Computed values

Crystal; Space group; Case; Theory; Remark; Result; measured
CoBaO2; P3_121; -; r2SCAN+U; -; "phonon free energy at 50 K 45 meV per atom; phonon free energy at 100 K 42 meV per atom; phonon free energy at 200 K 26 meV per atom; phonon free energy at 298 K 1 meV per atom; phonon free energy at 600 K -116 meV per atom; phonon free energy at 1000 K -329 meV per atom"; -
Sr2Pb2HoCu3O8; P21/c; -; r2SCAN+U; -; total moment (4f moments not included) 0.00 μB per formula unit; -
Pt2Nb; Fd-3m; -; MACE-MPA-0 (machine-learned potential); -; average volume per atom 16.9 A^3/atom; Pt2Nb (Immm): volume = 15.60 Å³/atom (diffraction)
Al4RuNiY2; Amm2; -; r2SCAN meta-GGA; -; formation energy per atom -0.66 eV/atom; -
Cu2HfO3; P21/c; -; r2SCAN+rVV10; -; formation energy per atom -2.12 eV/atom; -
(100) In8Ca19N7 surface; Fm-3m; outermost layer In4N, subsurface 5 Ca; r2SCAN meta-GGA; -; surface energy γ 0.77 J m⁻²; -
Ta5Ti2; R-3m; -1% uniaxial strain along [11-20]; PBEsol+DMFT; -; "maximum long-time d-shell magnetic moment in the paramagnetic phase 0.267 μB; max. instantaneous d moment 1.627 μB; QP mass enhancement 1.095"; -
NiLaBC; P4/nmm; -; r2SCAN meta-GGA; -; "plasma frequency 2.56 eV; Fermi velocity v_F (rms) 3.71 ×10⁵ m/s; bulk resistivity × electron mean free path 33.3 ×10⁻¹⁶ Ω m²; minimum unscreened plasma frequency 1.79 eV; largest principal plasma frequency 2.86 eV; ρ_0λ along the best axis 27.5 ×10⁻¹⁶ Ω m²"; -
Cu2HfSSe2; P-1; neutral Cu-on-Hf antisite, 24-atom cell, from the pure elements; GGA-PBEsol; -; formation enthalpy 4.49 eV; -
SnCuSm3S7; P6_3; -; r2SCAN meta-GGA; signs depend on the cell's orientation; "piezoelectric constant d14 1.5 pC/N; piezoelectric constant d15 4.9 pC/N; piezoelectric constant d31 14.7 pC/N; piezoelectric constant d33 -41.2 pC/N"; -
Cr4MoV5; P4/mmm; -; r2SCAN meta-GGA; -; "V_zz(Mo) -1.71 ×10²¹ V/m²; Mo quadrupolar asymmetry parameter η_Q 0.00; Mo NQCC (absolute value) 0.911 MHz; highest NQR transition frequency for Mo 0.273 MHz"; -
Ni5P; C2/m; -; r2SCAN meta-GGA; -; "Ni 3d orbital occupancy per atom 8.9; occupied Ni 3d band centre relative to E_F -2.03 eV; P 3p orbital occupancy per atom 3.7; occupied P 3p band centre relative to E_F -6.11 eV"; -
C2H8Br2Si2; Pbca; -; r2SCAN+rVV10; -; "conduction-band effective mass along c 0.50 m_0; electron mass parallel to the b-axis 1.1 m_0; electron effective mass m_e* along the a direction 12 m_0"; -
Pb2Te3; C2/c; -; HSE06 + SOC; -; "relaxation-time-normalized conductivity at 300 K (undoped, third-highest principal value) 0.00047 ×10¹⁸ per Ω m s; relaxation-time-normalized conductivity at 600 K (undoped, third-highest principal value) 0.10 ×10¹⁸ per Ω m s; relaxation-time-normalized conductivity at 900 K (undoped, third-highest principal value) 0.78 ×10¹⁸ per Ω m s"; -
GaSb0.125As0.875/Al0.5In0.5As heterojunction, (001) orientation, at the in-plane lattice constant of InP; -; -; HSE06 + SOC; -; "E_c(second layer) - E_c(first layer) 0.316 eV; E_v(first layer) - E_v(second layer) 0.545 eV; computed band gap E_g of the first layer 0.569 eV; computed band gap E_g of the second layer 1.429 eV"; -
Y2Te4O11; C2/c; mobile electrons; HSE06 + SOC; -; "300 K Seebeck coefficient when doped to 1e+18 carriers per cubic centimeter -673 μV K⁻¹; 300 K Seebeck coefficient when doped to 1e+19 carriers per cubic centimeter -475 μV K⁻¹; 300 K Seebeck coefficient when doped to 1e+20 carriers per cubic centimeter -280 μV K⁻¹; 300 K Seebeck coefficient when doped to 1e+21 carriers per cubic centimeter -101 μV K⁻¹"; -